{"compound": "Y2ScMgO", "space_group": "P4/mmm", "method": "r2SCAN meta-GGA", "magnesium electric field gradient (V_zz) [×10²¹ V/m²]": -0.19, "EFG asymmetry (Mg)": 0.00, "absolute value of eQV_zz/h at the magnesium nucleus [MHz]": 0.915, "highest NQR transition frequency for Mg [MHz]": 0.274, "oxygen electric field gradient (V_zz) [×10²¹ V/m²]": -0.53, "EFG asymmetry (O)": 0.00}
{"compound": "BeZrN2", "space_group": "P3m1", "method": "r2SCAN meta-GGA", "magnetic moment [μB per atom]": 0.00}
{"compound": "Ti3Ru", "space_group": "Immm", "method": "r2SCAN+rVV10", "density of states within about 0.2 eV of the Fermi energy [states/eV per atom]": 0.998, "⟨v_F⟩ [10⁵ m/s]": 2.773}
{"compound": "C17H12Cl2N2O2Pb", "space_group": "P-1", "method": "r2SCAN+rVV10", "m_h at 8° to the (100) plane normal [m₀]": 3.4, "hole effective mass m_h* at 7° from [001] [m₀]": 14, "m_h* (6° from b) [m₀]": 30}
{"compound": "LaIn3Se6", "space_group": "P21/m", "method": "r2SCAN+rVV10", "B/G ratio": 2.68, "longitudinal wave velocity [km/s]": 3.80, "shear-wave speed c_s [km/s]": 1.90, "mean sound speed [km/s]": 2.13, "Θ_D [K]": 215, "κ_min [W/(m K)]": 0.49}
{"compound": "(O2)SnF5", "space_group": "C2", "method": "r2SCAN+rVV10", "shear modulus G [GPa]": 15.3, "Young's modulus (Y) [GPa]": 38.9, "Poisson's ratio (μ)": 0.27, "calculated density [g/cc]": 3.77, "bulk modulus [GPa]": 22.6, "universal anisotropy factor A_U": 5.9}
{"compound": "Sr2LaAlO5", "space_group": "P21/c", "method": "an estimate of Ce³⁺'s light (PBEsol ΔSCF and a learned potential's force constants, scaled to measurement)", "estimated Ce³⁺ 5d→4f emission energy [eV]": 2.69}
{"compound": "NaErO2", "space_group": "C2/c", "system": "Mg_Na center, on the 4e position, fractional coordinates 0, 0.82, 0.25", "method": "r2SCAN with HSE06 band edges", "remark": "further charges may be stable", "luminescence band width at room temperature for capture of a hole by the defect with charge 0 [eV]": 0.58}
{"compound": "AgFeMo2O8", "space_group": "C2/m", "method": "r2SCAN+rVV10", "calculated density [g/cc]": 4.63, "decomposition energy ΔE_d (compound minus competing phases) [meV/atom]": 44, "cohesive energy [eV per atom]": 5.35}
{"compound": "Hf2Zr2Al3", "space_group": "P6/mmm", "method": "GGA-PBEsol", "bulk elastic modulus [GPa]": 116}
{"compound": "Rb3K4LiCl8", "space_group": "C2/m", "method": "r2SCAN+rVV10", "E_hull [meV/atom]": 57, "cohesive energy [eV per atom]": 3.35, "calculated density [g/cc]": 2.37}
{"compound": "EuAl4S7", "space_group": "Pmn21", "method": "r2SCAN shifted to the HSE06 gap", "refractive index n along [100] at λ = 589 nm": 2.08, "n_b(589 nm)": 2.05, "refractive index n in the crystallographic c direction at λ = 589 nm": 2.05}
{"compound": "Ba2YGaTe5", "space_group": "Cmc21", "system": "Mg_Y center, in the growth regime where the defect forms most readily", "method": "r2SCAN+rVV10 with HSE06 band edges", "E_f(q = +1, E_F = E_VBM) [eV]": 0.90, "E_f(q = 0, E_F = E_VBM) [eV]": 0.92, "E_f(q = -1, E_F = E_VBM) [eV]": 1.16}
{"compound": "LaHfTaN3", "space_group": "P21/m", "method": "r2SCAN meta-GGA", "5d-projected electron count per Ta site in the occupied bands": 3.2, "E_F-referenced center of mass of the occupied Ta 5d partial DOS [eV]": -3.49, "2p-projected electron count per N site in the occupied bands": 4.0, "E_F-referenced center of mass of the occupied N 2p partial DOS [eV]": -4.43}
{"compound": "KIn4(PF6)4Br", "space_group": "I4", "method": "DD-RSH-CAM with spin-orbit coupling", "computed band gap [eV]": 6.66}
{"compound": "TeO3 (12-32) (R-3c) grown on Fe3Al2Si3 (001) (P-1)", "method": "r2SCAN+rVV10 with HSE06 band edges", "barrier height for holes going from TeO3 to Fe3Al2Si3 [eV]": -3.34, "barrier height for electrons going from Fe3Al2Si3 to TeO3 [eV]": -1.20}